Computed values

We ran r2SCAN+U+rVV10 shifted to the HSE06 gap on Fe2PoCl8 in C2/m, No. 12 and found that its calculated energy difference ΔE (absorption onset minus band gap) is 0.09 eV, its direct optical absorption onset E_onset at 10 μm⁻¹ is 3.40 eV, its direct optical absorption coefficient α at λ = 589 nm is 0.00 per μm and its theoretical maximum power conversion efficiency of a 0.5 μm thick solar cell from direct absorption is 11.5 %.
We ran r2SCAN on the S_i defect in L12 HfAl3 (remark: sensitive to the k-mesh) and found that its binding energy for single-S insertion is -2.64 eV.
We ran r2SCAN on Na2Se in Fdd2 and found that its cell volume per atom is 25 Å^3/atom. Experimentally, Na2Se (Fm-3m) has a volume of 26.31 Å³/atom (diffraction).
We ran r2SCAN shifted to the HSE06 gap on Ag2S in Cmcm and found that its refractive index in the long-wavelength limit is 2.77, its clamped-ion dielectric permittivity ε(∞) is 7.65, its n(589 nm) is 3.10, its optical anisotropy Δn in the long-wavelength limit is 0.220, its birefringence at 589 nm is 0.399 and its direct optical absorption onset E_onset at 1 μm⁻¹ is 2.27 eV. As measured, Ag2S (P21/c) has a refractive index of 3.55 (at 589 nm, only one index listed).
We ran r2SCAN on GaGeCN in P3m1, No. 156 and found that its formation energy per atom is -0.1 eV/atom.
We ran r2SCAN on LiAcIr2Ga2 in P-3m1 and found that its interband ε_2 at 0.5 eV is 44, its interband ε_2 at 0.75 eV is 36, its interband ε_2 at 1 eV is 36, its interband ε_2 at 1.25 eV is 31, its interband ε_2 at 1.5 eV is 27 and its interband ε_2 at 2 eV is 22.
When L21 Co2ZrSn is calculated with r2SCAN + SOC, the m_L(Co) with spins along the a direction is 0.041 μ_B and the m_L(Zr) with spins along the a direction is -0.006 μ_B.
When K2Ta3Cl9 in C2/m, No. 12 is calculated with HSE06, the calculated E_g is 1.9 eV.
When FrRu(SO4)2 in C2/m, No. 12 is calculated with r2SCAN, the Ru-projected spin moment magnitude from a calculation with spin-orbit coupling is 0.61 μ_B.
When Mg14AlCrO16 in Pmmm, No. 47 is calculated with r2SCAN+U shifted to the HSE06 gap, the calculated energy difference ΔE (absorption onset minus band gap) is 0.20 eV, the direct optical absorption onset E_onset at 10 μm⁻¹ is 5.40 eV, the direct optical absorption coefficient α at λ = 589 nm is 2.1 per μm and the theoretical maximum power conversion efficiency of a 0.5 μm thick solar cell from direct absorption is 21.3 %.
We ran optB88-vdW on ScPt5P in P4/mmm, No. 123 and found that its calculated E_g is 0.0 eV.
When BaSrPt2O6 in P21/c, No. 14 is calculated with r2SCAN, the modulus of rigidity is 39 GPa and the E-modulus is 101 GPa.
We ran r2SCAN+rVV10 on Cs4YNp3S8 in R-3m, No. 166 and found that its local magnetic moment on Np is 3.65 μ_B.
When KCuPd2F8 in P-1, No. 2 is calculated with HSE06, the maximum magnitude of the atomic-sphere moment μ(Cu) is 0.83 μ_B and the maximum magnitude of the atomic-sphere moment μ(Pd) is 0.35 μ_B.
We ran r2SCAN on Ti3Nb3Au in P-1, No. 2 and found that its ρλ figure of merit along the worst transport axis is 22.5 ×10⁻¹⁶ Ω m² and its transport spin polarization is 0.0 %.
When tetragonal CHN in I4mm, No. 107 (under 1 GPa pressure) is calculated with HSE06+D3, the calculated minimum direct band gap is 8.466 eV.
When C6H11NO4 in C2, No. 5 is calculated with r2SCAN+rVV10, the number of electrons in occupied 2p states per N atom is 3.9 and the occupied N 2p band center relative to the valence band maximum is -6.69 eV.
We ran r2SCAN on a (10-1)-oriented surface of YFeSi2 in P21/m, No. 11 (Y-terminated, with Fe beneath) and found that its Y surface-atom displacement along the outward normal, referenced to the slab center is -0.26 Å.
We ran G0W0+BSE on Na2SiSeO6 in R3, No. 146 (+2.25% (11-20) biaxial strain, out-of-plane dimension fixed) and found that its binding energy E_bind of the lowest momentum-direct exciton is 1.512 eV, its spectral position of the lowest-energy bright exciton is 4.943 eV and its real part of the complex refractive index at 589 nm with excitonic effects is 1.812.
When MgNiGa in I4mm, No. 107 is calculated with HISS, the Debye temperature (elastic) is 417.8 K.
When HfMn4Ge6 in Fmm2, No. 42 is calculated with r2SCAN, the plasma energy ħω_p is 1.59 eV, the rms Fermi velocity ⟨v_F²⟩^(1/2) is 1.65 ×10⁵ m/s, the figure of merit ρ_0λ is 35.8 ×10⁻¹⁶ Ω m², the minimum plasma frequency is 1.46 eV, the plasma frequency along the direction where it is highest is 1.76 eV and the product of resistivity and electron mean free path along the most favourable axis is 32.2 ×10⁻¹⁶ Ω m².
When Ca3Cu6Ga2 in Im-3m, No. 229 is calculated with r2SCAN, the interband ε_2 at 0.5 eV is 71, the interband ε_2 at 0.75 eV is 39, the interband ε_2 at 1 eV is 20, the interband ε_2 at 1.25 eV is 19, the interband ε_2 at 1.5 eV is 21 and the interband ε_2 at 2 eV is 13.
When NaSn5 in P-421m, No. 113 is calculated with r2SCAN, the real permittivity ε′ at 633 nm is 6.3 and the Im(ε) at 633 nm is 22.
When Ti10CoAs5 in I422 is calculated with r2SCAN, the log-log slope of magnetic moment versus volume is 3.07 and the hydrostatic bulk modulus is 146 GPa.